Computed values

Crystal & Space group & System & Functional & Result & experiment \\
\hline
Sb4 V5 & I4/m, No. 87 & - & r2SCAN+SOC & magnetocrystalline anisotropy constant -0.36 MJ/m³; magnetic anisotropy ΔE -0.084 meV per magnetic atom; μ₀M_spin 0.36 T & - \\
CaV2O4 & C2221 & - & r²SCAN & mean atomic spin moment of vanadium including its induced spin density 1.87 μB & - \\
Ni2 Rh2 Si4 Y3 & Immm, No. 71 & - & r²SCAN & spectral extent of optical hyperbolicity 0.00 eV; absorptive part ε_2 of the interband dielectric function averaged from 800 to 2500 nm 38 & - \\
H5 K1 O8 P2 & P2_1/c, No. 14 & - & r²SCAN & stiffness matrix element C44 8.2 GPa; stiffness matrix element C55 9.1 GPa; stiffness matrix element C66 10.1 GPa; stiffness matrix element C15 2.4 GPa; stiffness matrix element C25 1.3 GPa; stiffness matrix element C35 -5.9 GPa & - \\
C2H11N2O4P & P2_1/c, No. 14 & - & r2SCAN+rVV10 & volume per atom 8.1 Å³ per atom & volume 8.16 Å³/atom (293 K, diffraction) \\
As2 Pt1 Sr2 (011) & Immm, No. 71 & - & r²SCAN & surface IP 2.88 eV & - \\
Mn3 Si4 Ti2 & Cmce, No. 64 & - & r²SCAN & main component V_zz of the EFG tensor at Ti -2.52 ×10²¹ V/m²; quadrupole asymmetry parameter for titanium 1; modulus of the titanium nuclear quadrupole coupling e²Qq/h 15.1 MHz; frequency of the uppermost Ti NQR line 2.88 MHz & - \\
Br2 Cl4 K2 Mn1 & I4/mmm, No. 139 & +2.4% isotropic strain within the (001) plane & HSE & largest single-site spin moment (m_max) 3.328 μB; E(ε) − E(0) 1.825 meV atom⁻¹; mean in-plane stress σ_∥ (positive = tensile) 0.391 GPa & - \\